Calculated properties

Compound	Symmetry	Case	Functional	Remark	Mean atomic volume [Å3/atom]	expt.
A15 Ta3Au	-	-1.2% strain applied along the [110] axis	DFT-r2SCAN	-	18	unstrained Ta3Au (Pm-3n): volume 17.78 Å³/atom (diffraction)
Ag2SnTeS2	Imm2	-	DFT-r2SCAN	-	27	-
CaMo2O4	No. 227	-	r2SCAN+U	-	14	-
NiPtS2Br2	P-3m1	-	r2SCAN+rVV10	-	21	-
Hg4ZnSeTe4	No. 160	-	PET-OMat-S (machine-learned potential)	-	34	-
BeCdGeS4	I-4	-	DFT-r2SCAN	-	21	-
BiSI	No. 11	-	rVV10	-	35	BiSI (Pnma): volume 29.62 Å³/atom (diffraction)
YBiAl2O6	Pmc21	-	DFT-r2SCAN	-	11	-
TiCoAl	No. 107	-1.5% strain applied along the [001] axis	MACE-MPA-0 (machine-learned potential)	-	14	-
Ga2Al4As5P	No. 156	-	WC	-	23	-
FePtSe	No. 164	-	r2SCAN+D3(BJ)	-	18	-
RbLuBeS3	No. 63	-	DFT-r2SCAN	-	24	-
ZrRu6Si4	No. 187	-	DFT-PBEsol	-	14	-
NaBaPdF6	No. 5	-	DFT-r2SCAN	-	17	-
Cu2CoSiS4	Pc	-	HSE12s	not the ground state	18	Cu2CoSiS4 (I-42m): volume 17.87 Å³/atom (diffraction)
Sc4InC2Sb	No. 187	-	DFT-r2SCAN	-	18	-